{"compound": "KBeP3O9", "space_group": "P212121", "method": "DFT (r2SCAN)", "rigidity modulus [GPa]": 29.2, "E [GPa]": 69.0, "Poisson's coefficient ν": 0.18, "density [g/cm3]": 2.44, "bulk modulus under hydrostatic loading [GPa]": 36.0, "elastic anisotropy index Aᵁ": 0.99}
{"compound": "orthorhombic CoCeB4", "space_group": "Pbam", "method": "DFT (r2SCAN)", "rigidity modulus [GPa]": 158.8, "E [GPa]": 376}
{"compound": "tetragonal Mg3Y2La", "space_group": "P4/mmm", "method": "DFT (r2SCAN)", "rigidity modulus [GPa]": 18.4, "E [GPa]": 47.5, "Poisson's coefficient ν": 0.29, "density [g/cm3]": 3.72, "bulk modulus under hydrostatic loading [GPa]": 38.0, "elastic anisotropy index Aᵁ": 4.9}
{"compound": "monoclinic Sc6As5Se", "space_group": "C2/m", "method": "DFT (r2SCAN)", "rigidity modulus [GPa]": 63.6, "E [GPa]": 155, "Poisson's coefficient ν": 0.22, "density [g/cm3]": 4.89, "bulk modulus under hydrostatic loading [GPa]": 91.8, "elastic anisotropy index Aᵁ": 0.32}
{"compound": "tetragonal Zr3Se", "space_group": "I-4", "method": "DFT (r2SCAN)", "rigidity modulus [GPa]": 53.8, "E [GPa]": 140, "Poisson's coefficient ν": 0.30, "density [g/cm3]": 7.05, "bulk modulus under hydrostatic loading [GPa]": 117, "elastic anisotropy index Aᵁ": 0.14}
{"compound": "tetragonal AlIr2TiCa", "space_group": "I-4m2", "method": "DFT (r2SCAN)", "rigidity modulus [GPa]": 40.2, "E [GPa]": 110, "Poisson's coefficient ν": 0.36, "density [g/cm3]": 8.91, "bulk modulus under hydrostatic loading [GPa]": 133, "elastic anisotropy index Aᵁ": 0.43}
{"compound": "tetragonal AlNi4Y2Si3", "space_group": "P-4m2", "method": "DFT (r2SCAN)", "rigidity modulus [GPa]": 70.6, "E [GPa]": 182, "Poisson's coefficient ν": 0.29, "density [g/cm3]": 5.81, "bulk modulus under hydrostatic loading [GPa]": 144, "elastic anisotropy index Aᵁ": 0.31}
{"compound": "hexagonal InAgMg", "space_group": "P-62m", "method": "DFT (r2SCAN)", "rigidity modulus [GPa]": 13.3, "E [GPa]": 37.3, "Poisson's coefficient ν": 0.40, "density [g/cm3]": 6.73, "bulk modulus under hydrostatic loading [GPa]": 59.8, "elastic anisotropy index Aᵁ": 8.8}
{"compound": "monoclinic ZrSc7Y4O16", "space_group": "Pm", "method": "DFT (r2SCAN)", "rigidity modulus [GPa]": 94, "E [GPa]": 242}
{"compound": "HfVO4", "space_group": "I41md", "method": "r2SCAN+U", "rigidity modulus [GPa]": 102, "E [GPa]": 256, "Poisson's coefficient ν": 0.26, "density [g/cm3]": 7.22, "bulk modulus under hydrostatic loading [GPa]": 175, "elastic anisotropy index Aᵁ": 1.4}
{"compound": "monoclinic VSn8Pb23Te32", "space_group": "Cm", "method": "r2SCAN+rVV10", "rigidity modulus [GPa]": 24, "E [GPa]": 60}
{"compound": "monoclinic CuNi2Fe2", "space_group": "C2/m", "method": "DFT (r2SCAN)", "rigidity modulus [GPa]": 67.1, "E [GPa]": 180, "Poisson's coefficient ν": 0.34, "density [g/cm3]": 8.61, "bulk modulus under hydrostatic loading [GPa]": 185, "elastic anisotropy index Aᵁ": 3.4}
{"compound": "hexagonal Nb3LaO6", "space_group": "P-62m", "method": "DFT (r2SCAN)", "rigidity modulus [GPa]": 90, "E [GPa]": 228}
{"compound": "tetragonal GaPd6Ta", "space_group": "P4/mmm", "method": "DFT (r2SCAN)", "rigidity modulus [GPa]": 85.2, "E [GPa]": 223, "Poisson's coefficient ν": 0.31, "density [g/cm3]": 12.4, "bulk modulus under hydrostatic loading [GPa]": 196, "elastic anisotropy index Aᵁ": 0.29}
{"compound": "triclinic VN3S2Br2", "space_group": "P-1", "method": "r2SCAN+rVV10", "rigidity modulus [GPa]": 7.8, "E [GPa]": 20.3, "Poisson's coefficient ν": 0.30, "density [g/cm3]": 3.23, "bulk modulus under hydrostatic loading [GPa]": 16.1, "elastic anisotropy index Aᵁ": 4.0}
{"compound": "rhombohedral Al8Y3Ca", "space_group": "R3m", "method": "DFT (r2SCAN)", "rigidity modulus [GPa]": 60.2, "E [GPa]": 144, "Poisson's coefficient ν": 0.20, "density [g/cm3]": 3.55, "bulk modulus under hydrostatic loading [GPa]": 78.7, "elastic anisotropy index Aᵁ": 0.05}
{"compound": "tetragonal Al3Ga4Ba", "space_group": "P4/mmm", "method": "DFT (r2SCAN)", "rigidity modulus [GPa]": 35.9, "E [GPa]": 89.4, "Poisson's coefficient ν": 0.25, "density [g/cm3]": 4.78, "bulk modulus under hydrostatic loading [GPa]": 58.3, "elastic anisotropy index Aᵁ": 0.77}
{"compound": "orthorhombic MoTiB", "space_group": "Cmcm", "method": "DFT (r2SCAN)", "rigidity modulus [GPa]": 133, "E [GPa]": 336, "Poisson's coefficient ν": 0.26, "density [g/cm3]": 7.04, "bulk modulus under hydrostatic loading [GPa]": 233, "elastic anisotropy index Aᵁ": 0.40}
{"compound": "orthorhombic Pt3Pd3Fe2", "space_group": "Pmmm", "method": "DFT (r2SCAN)", "rigidity modulus [GPa]": 80.6, "E [GPa]": 215, "Poisson's coefficient ν": 0.33, "density [g/cm3]": 14.5, "bulk modulus under hydrostatic loading [GPa]": 217, "elastic anisotropy index Aᵁ": 0.53}
{"compound": "Heusler MnPd2Sb", "method": "DFT (r2SCAN)", "rigidity modulus [GPa]": 18, "E [GPa]": 52}
{"compound": "monoclinic WCrZn2O6", "space_group": "P2_1/c", "method": "r2SCAN+U", "rigidity modulus [GPa]": 98.3, "E [GPa]": 256, "Poisson's coefficient ν": 0.30, "density [g/cm3]": 7.57, "bulk modulus under hydrostatic loading [GPa]": 217, "elastic anisotropy index Aᵁ": 0.18}
{"compound": "orthorhombic GaBa2Sb2", "space_group": "Ibam", "method": "r2SCAN+rVV10", "rigidity modulus [GPa]": 16.1, "E [GPa]": 41.9, "Poisson's coefficient ν": 0.30, "density [g/cm3]": 5.39, "bulk modulus under hydrostatic loading [GPa]": 34.8, "elastic anisotropy index Aᵁ": 1.6}
{"compound": "rhombohedral Tl2Li5", "space_group": "R-3m", "method": "DFT (r2SCAN)", "rigidity modulus [GPa]": 16.7, "E [GPa]": 41.3, "Poisson's coefficient ν": 0.24, "density [g/cm3]": 5.68, "bulk modulus under hydrostatic loading [GPa]": 26.3, "elastic anisotropy index Aᵁ": 3.9}
{"compound": "orthorhombic Ga2CaN2", "space_group": "Pnnm", "method": "DFT (r2SCAN)", "rigidity modulus [GPa]": 83, "E [GPa]": 202}
{"compound": "tetragonal Ga3CuP2Se2", "space_group": "P-4m2", "method": "DFT (r2SCAN)", "rigidity modulus [GPa]": 42.4, "E [GPa]": 108, "Poisson's coefficient ν": 0.27, "density [g/cm3]": 4.87, "bulk modulus under hydrostatic loading [GPa]": 78.4, "elastic anisotropy index Aᵁ": 0.51}
{"compound": "monoclinic Fe2Na4O5", "space_group": "P2_1/c", "method": "r2SCAN+U", "rigidity modulus [GPa]": 32.0, "E [GPa]": 82.3, "Poisson's coefficient ν": 0.29, "density [g/cm3]": 3.20, "bulk modulus under hydrostatic loading [GPa]": 64.5, "elastic anisotropy index Aᵁ": 0.44}
{"compound": "delafossite YCuO2", "space_group": "R-3m", "method": "DFT (r2SCAN)", "rigidity modulus [GPa]": 36.5, "E [GPa]": 99.9, "Poisson's coefficient ν": 0.37, "density [g/cm3]": 5.00, "bulk modulus under hydrostatic loading [GPa]": 124, "elastic anisotropy index Aᵁ": 3.5}
{"compound": "SrRuO3", "space_group": "R-3c", "method": "DFT (r2SCAN)", "rigidity modulus [GPa]": 69.2, "E [GPa]": 185, "Poisson's coefficient ν": 0.34, "density [g/cm3]": 6.48, "elastic anisotropy index Aᵁ": 0.25, "experiment": "SrRuO3 (Pnma): shear modulus 60.1 GPa (sound velocities), Young's modulus 161 GPa (sound velocities), Poisson's ratio 0.343 (polycrystal, 97% dense, ultrasonic pulse-echo); SrRuO3 (orthorhombic perovskite, Pnma): density 6518 kg/m³, or 6.518 g/cm³"}
{"compound": "orthorhombic RhZr3C", "space_group": "Cmcm", "method": "DFT (r2SCAN)", "rigidity modulus [GPa]": 58.0, "E [GPa]": 155, "Poisson's coefficient ν": 0.34, "density [g/cm3]": 7.44, "bulk modulus under hydrostatic loading [GPa]": 157, "elastic anisotropy index Aᵁ": 0.53}
{"compound": "orthorhombic Al5Zn2Sr", "space_group": "Immm", "method": "DFT (r2SCAN)", "rigidity modulus [GPa]": 39.0, "E [GPa]": 97.8, "Poisson's coefficient ν": 0.25, "density [g/cm3]": 3.84, "bulk modulus under hydrostatic loading [GPa]": 63.9, "elastic anisotropy index Aᵁ": 0.71}
{"compound": "rhombohedral Pt6RhNi2La3", "space_group": "R-3m", "method": "DFT (r2SCAN)", "rigidity modulus [GPa]": 61.9, "E [GPa]": 165, "Poisson's coefficient ν": 0.33, "density [g/cm3]": 13.7, "bulk modulus under hydrostatic loading [GPa]": 162, "elastic anisotropy index Aᵁ": 0.29}
{"compound": "tetragonal Al2MgTe4", "space_group": "I-4", "method": "r2SCAN+rVV10", "rigidity modulus [GPa]": 17, "E [GPa]": 44}